According to PBEsol+U, cubic Ca6 Nb1 O8 (space group Fm-3m, No. 225) (remark: without LO-TO splitting) has a top optical phonon of 592 cm-1. At the optB88-vdW level, trigonal Hf1 Se1 Te1 (space group P3m1, No. 156) (pressure: 4.5 GPa) (remark: without LO-TO splitting) shows a top optical phonon of 206 cm-1. According to r²SCAN, Ba6Fe8S15 (space group I4/m) (remark: without LO-TO splitting) has a top optical phonon of 387 cm-1. When CuWO4 (P-1) is measured, the highest zone-centre phonon is 905.9 cm⁻¹ (single crystal, Raman scattering). According to r²SCAN, monoclinic wolframite-type CuWO4 (space group P2/c) (remark: without LO-TO splitting) has a top optical phonon of 912 cm-1. According to PBEsol, Au5NiP (space group P4/mmm) (remark: without LO-TO splitting) has a top optical phonon of 237 cm-1. According to MACE-MPA-0 (machine-learned potential), rhombohedral Cl6 In1 Li2 Na1 (space group R3, No. 146) (remark: without LO-TO splitting) has a top optical phonon of 271 cm-1. At the r2SCAN+U level, monoclinic Ba3 Cr1 O9 Ta2 (space group C2/m, No. 12) (remark: without LO-TO splitting) shows a top optical phonon of 816 cm-1. According to r²SCAN, YB4 (space group P4/mbm) (remark: without LO-TO splitting) has a top optical phonon of 1235 cm-1. At the r2SCAN+rVV10 level, PbSc2S4 (space group R-3m) (remark: without LO-TO splitting) shows a top optical phonon of 350 cm-1. At the MACE-MPA-0 (machine-learned potential) level, AuGeAs2 (space group C2/m) (+3% biaxial strain in the (100) plane) (remark: without LO-TO splitting) shows a top optical phonon of 213 cm-1. At the r²SCAN level, cubic In1 Rh1 Tm4 (space group F-43m, No. 216) (remark: without LO-TO splitting) shows a top optical phonon of 150 cm-1. According to PET-OMAD-S (machine-learned potential), triclinic As3 Mg2 P1 Pb1 Sn1 (space group P1, No. 1) (remark: without LO-TO splitting) has a top optical phonon of 335 cm-1. According to PBEsol, hexagonal yttrium dialuminide (YAl2) (space group P6/mmm, No. 191) (+1% isotropic strain within the (0001) plane) (remark: without LO-TO splitting) has a top optical phonon of 350 cm-1. At the SevenNet-0 (machine-learned potential) level, rhombohedral Cu2 Ga4 Sc1 (space group R-3m, No. 166) (remark: doubtful: it relaxed to a cell whose proportions differ from the given one's by over 8%; without LO-TO splitting) shows a top optical phonon of 212 cm-1. At the r2SCAN+U level, rhombohedral Co1 O6 W1 Zn2 (space group R3, No. 146) (remark: without LO-TO splitting) shows a top optical phonon of 820 cm-1. At the r²SCAN level, A15 V3Au (space group Pm-3n, No. 223) (+1.6% biaxial strain in (110), no Poisson relaxation) (remark: without LO-TO splitting) shows a top optical phonon of 231 cm-1. At the PBEsol level, Sr3As2 (space group P-3m1) (on the lattice of Ca3As2) (remark: without LO-TO splitting) shows a top optical phonon of 210 cm-1. According to PBEsol, rhombohedral Ga1 N1 Ti6 (space group R-3, No. 148) (remark: without LO-TO splitting) has a top optical phonon of 633 cm-1. At the r2SCAN+U level, orthorhombic Cr2 Ni3 O8 (space group C222_1, No. 20) (remark: without LO-TO splitting) shows a top optical phonon of 845 cm-1. According to r²SCAN, CaNbO2N (space group Pmc21) (remark: without LO-TO splitting) has a top optical phonon of 944 cm-1. According to HSE06, orthorhombic Ba1 La2 O4 (space group Cmcm, No. 63) (remark: without LO-TO splitting) has a top optical phonon of 520 cm-1. According to SevenNet-0+D3(BJ) (machine-learned potential), trigonal Cl1 Cs3 F2 (space group P-3m1, No. 164) (remark: without LO-TO splitting) has a top optical phonon of 199 cm-1. At the r²SCAN level, tetragonal Cu2 In1 Sc2 (space group P4/mbm, No. 127) (remark: has imaginary modes; without LO-TO splitting) shows a top optical phonon of 245 cm-1. According to r²SCAN, Hf2TiNi2Rh2As4 (space group Pm) (remark: without LO-TO splitting) has a top optical phonon of 299 cm-1. At the r²SCAN level, monoclinic Ca1 Cu1 Li1 S4 Si1 (space group P2_1/c, No. 14) (remark: without LO-TO splitting) shows a top optical phonon of 574 cm-1. According to HSE06, tetragonal Au1 Pt5 (space group P4/mmm, No. 123) (pressure: 5 GPa) (remark: without LO-TO splitting) has a top optical phonon of 202 cm-1. According to r2SCAN+rVV10, GaSiSe3 (space group P-31m) (remark: without LO-TO splitting) has a top optical phonon of 547 cm-1. At the rVV10 level, montroydite (mercury(II) oxide) (+2.25% [100]/[001] shear strain) (remark: without LO-TO splitting) shows a top optical phonon of 534 cm-1. At the PBEsol level, monoclinic Mg1 Pb1 Sn2 Te4 (space group P2/m, No. 10) (+4.5% isotropic strain within the (001) plane) (remark: without LO-TO splitting) shows a top optical phonon of 153 cm-1. At the SevenNet-0+D3(BJ) (machine-learned potential) level, KZnCoH6 (space group P312) (remark: doubtful; without LO-TO splitting) shows a top optical phonon of 1592 cm-1. At the PET-OMat-S (machine-learned potential) level, cubic Ca3 Mg1 (space group Pm-3m, No. 221) (remark: without LO-TO splitting) shows a top optical phonon of 189 cm-1. According to r²SCAN, monoclinic Ba1 O6 Sr5 (space group C2/m, No. 12) (remark: without LO-TO splitting) has a top optical phonon of 430 cm-1.